DFT results

r²SCAN gives Ga2MgN4Sn [I-42m, No. 121] a mean phonon frequency (Mg) of 352 cm-1, a mean phonon frequency (Ga) of 229 cm-1, a mean phonon frequency (Sn) of 194 cm-1 and a mean phonon frequency (N) of 559 cm-1. HSE06+D3(BJ) gives PdPtS8Sn2 [P-1, No. 2] a lowest optical phonon at the zone centre (negative if imaginary) of 78.17 cm⁻¹. Experiment gives SnZr3 (Pm-3n) a volume of 22.31 Å³/atom (diffraction). r²SCAN predicts that SnZr3 [Pm-3m, No. 221] has a volume of 22 Å³ per atom. Measurements on Co2Nb (Fd-3m) find a volume of 12.95 Å³/atom (diffraction). r²SCAN+rVV10 predicts that Co2Nb [P4/mmm, No. 123] has a volume of 13 Å³ per atom. r²SCAN+rVV10 gives P-6m2 WC(10-10) on P-3m1 La2O2Se(01-11) a shortest distance across of 1.45 Å and an interface dipole of 1.97 eV. r²SCAN predicts that As2Hf3Ni4Sb2 [I-42m, No. 121] has a mean phonon frequency (Hf) of 133 cm-1, a mean phonon frequency (Ni) of 201 cm-1, a mean phonon frequency (Sb) of 159 cm-1 and a mean phonon frequency (As) of 167 cm-1. r²SCAN predicts that Ba8Zr3Ta4O24 [I4/mmm] has a bulk modulus of 148 GPa. r²SCAN predicts that Al2Co2La5 [Pbam, No. 55] has an elastic constant (C44) of 33.4 GPa, an elastic constant (C55) of 36.8 GPa and an elastic constant (C66) of 31.6 GPa. r²SCAN predicts that IrPSb [P2_1/c, No. 14] has a static permittivity of 25. HSE06 with spin–orbit coupling gives holes in Cu4HfS4 [I-42m] a highest power factor over relaxation time (300 K) of 32 ×10¹⁰ W/(m K² s), a highest power factor over relaxation time (600 K) of 54 ×10¹⁰ W/(m K² s) and a highest power factor over relaxation time (900 K) of 62 ×10¹⁰ W/(m K² s). r²SCAN and r²SCAN+rVV10 gives GaInMgSe4 [I-4, No. 82] (remark: signs depend on the cell's orientation) an electrons' part of the Pockels coefficient (r41) of 2.85 pm/V, an electrons' part of the Pockels coefficient (r63) of 2.98 pm/V, an electrons' part of the Pockels coefficient (r13) of 0.02 pm/V and an electrons' part of the Pockels coefficient (r51) of 0.02 pm/V. r²SCAN gives Al5Ga2 [R-3m, No. 166] a unscreened plasma energy of free electrons of 12.52 eV, a least unscreened plasma energy over polarisations of 12.46 eV, a lowest plasmon of 14.91 eV, a plasmonic quality −ε1/ε2 at 633 nm of 8.4, a sunlight absorbed by an opaque piece of 3 % and a daylight through a 10 nm film of 9 %. r²SCAN predicts that La6PtAg5 [Cmmm] has a volume of 27 Å³ per atom. r²SCAN+rVV10 predicts that a Ga2AsP (001) [P-4m2] [zincblende (100)]/Cu3TaS4 (100) [P-43m] junction, lattice match 3 has a shortest distance across of 2.23 Å. HSE06+BSE predicts that La2MgO6Ti [R-3, No. 148] (remark: doubtful) has a binding energy of the lowest direct exciton of 0.714 eV, an energy of the lowest bright exciton of 4.360 eV and a refractive index at 589 nm with excitons of 2.282. r²SCAN predicts that a (110)-oriented surface of AgCsKSb [Ama2, No. 40] (5.1 Å thin film) has a surface ionization energy of 2.2 eV.